First-principles data

Be2Si2P3As (C2), germanium-on-silicon substitution (GeSi), 1 in 16
functional: TM
computed width of the largest electronic gap close to EF: 1.022 eV
computed HOMO-LUMO gap: 1.022 eV

SrBi2S4 (R-3m), Pb substituting for Bi, 1 in 8
functional: DD-RSH-CAM
computed width of the largest electronic gap close to EF: 1.111 eV
net spin magnetic moment per cell: 1 μ_B
largest single-site spin moment (m_max): 0.143 μ_B

ordered ZnS0.5Se0.5 (Pmc21), neutral selenium vacancy defect (VSe) (site 1 of 2), 32-atom cell
functional: HSE
computed width of the largest electronic gap close to EF: 2.505 eV
computed HOMO-LUMO gap: 2.505 eV

CdGaSbSe (R3m), sulfur-on-antimony substitution (SSb), 1 in 13
functional: SOGGA11
computed width of the largest electronic gap close to EF: 0.561 eV
computed HOMO-LUMO gap: 0.000 eV

BaCaGeS4 (P21/m), nitrogen-on-sulfur substitution (NS) (site 1 of 3), 1 in 16
functional: LAK
remark: doubtful
computed width of the largest electronic gap close to EF: 1.776 eV

Fr2RbSb (P63/mmc), P substituting for Sb, 1 in 8
functional: r²SCANh
computed width of the largest electronic gap close to EF: 0.401 eV
computed HOMO-LUMO gap: 0.401 eV

chalcopyrite AgGaS2 (I-42d)
functional: CAM-B3LYP
computed width of the largest electronic gap close to EF: 4.907 eV
computed HOMO-LUMO gap: 4.907 eV
experiment: band gap = 2.69 eV (chalcopyrite, 300 K, direct)

chalcopyrite CdGeAs2 (I-42d), selenium-on-germanium substitution (SeGe), 12.5% Se
functional: HSE
computed width of the largest electronic gap close to EF: 0.296 eV
computed HOMO-LUMO gap: 0.296 eV
experiment: undoped CdGeAs2 (I-42d): band gap = 0.57 eV

CsPbCO3F (P-6m2), Ge substituting for C, 1 in 6
functional: GGA-PBEsol
remark: doubtful: the cell's symmetry or starting geometry may have kept it from a lower structure
computed width of the largest electronic gap close to EF: 3.433 eV
computed HOMO-LUMO gap: 3.433 eV
experiment: undoped CsPbCO3F (P-6m2): optical gap = 4.15 eV (at an unstated temperature, by UV-visible diffuse reflectance)

K2NiF4-type Ca2SiO4 (I4/mmm), iridium-on-calcium substitution (IrCa), 1 in 10
functional: HSE
computed width of the largest electronic gap close to EF: 3.344 eV
computed HOMO-LUMO gap: 3.344 eV
net spin magnetic moment per cell: 1 μ_B
largest single-site spin moment (m_max): 0.836 μ_B

BaCoSO (P21/m), As substituting for S, 1 in 8
functional: r²SCAN0
computed width of the largest electronic gap close to EF: 2.461 eV
computed HOMO-LUMO gap: 2.461 eV
net spin magnetic moment per cell: 1 μ_B
largest single-site spin moment (m_max): 2.567 μ_B
experiment: undoped BaCoSO (Cmcm): band gap = 1.3 eV (single crystal, 295 K, optical conductivity from reflectance)